1. monoclinic CaSb₂F₈ (space group C2/m, monoclinic), neutral V_{F} defect, Wyckoff position 4i (0.39, 0, 0.08), F-rich limit: r²SCAN+rVV10 unrelaxed formation energy 5.10 eV, change of net moment 1 μB
2. orthorhombic Ni₄HfSc₂Ge₂Si₂ (space group Immm, orthorhombic): r2SCAN meta-GGA quadrupole coupling size (Hf) 237 MHz, highest NQR line (Hf) 49.6 MHz, field gradient Vzz (Ni) -2.55 ×10²¹ V/m², field gradient's asymmetry (Ni) 0.49, quadrupole coupling size (Ni) 10.0 MHz, highest NQR line (Ni) 5.20 MHz
3. orthorhombic Sn₂Sr₃O₇ (space group Cmcm, orthorhombic): r2SCAN meta-GGA volume 14 Å³/atom [measured: volume 14.12 Å³/atom (diffraction)]
4. monoclinic GaAuS₂ (space group Cc, monoclinic), Ga_{S} defect, on the 4a site, fractional coordinates 0.17, 0.38, 0.18: HSE06 hybrid DFT (remark: further charges may be stable) transition level above valence band (+1/0) 0.81 eV, transition level below conduction band (+1/0) 1.34 eV, transition level above valence band (0/-1) 0.96 eV, transition level below conduction band (0/-1) 1.18 eV, transition level above valence band (-1/-2) 2.02 eV, transition level below conduction band (-1/-2) 0.12 eV
5. Mg4Rh2SnGe (space group P-6m2): r2SCAN meta-GGA electrons per atom (filled shells, Ge 4s) 1.6, band centre from the Fermi level (filled shells, Ge 4s) -8.80 eV, electrons per atom (filled shells, Ge 4p) 3.5, band centre from the Fermi level (filled shells, Ge 4p) -3.03 eV
6. cubic indium germanate, Oᵢ defect: r²SCAN with HSE06 band edges (remark: further charges may be stable) transition level above valence band (+2/0) 0.99 eV, transition level below conduction band (+2/0) 2.09 eV
7. cubic Mn₄Be₃Si₃O₁₂Se (space group P4̄3n, cubic), 300 K: r²SCAN+U cubic forces at classical thermal displacements percent of harmonic 15, four phonon percent of heat carrying phonons scattering 7, tunnelling percent of conductivity 6
8. tetragonal SnInAgSe₄ (space group I4̄, tetragonal): HSE06 with spin-orbit coupling where it matters, at 300 K density-of-states mass of the electrons in HSE06 0.15 mₑ